r²SCAN predicts that beta-Ca2SiO4 [P21/c] has a V/N of 12 Å^3/atom. As measured, it has a volume of 12.38 Å³/atom (diffraction).
r²SCAN predicts that Sc6Sb2AsSe3 [C2/m] has a ρ × λ (worst axis) of 27.6 ×10⁻¹⁶ Ω m².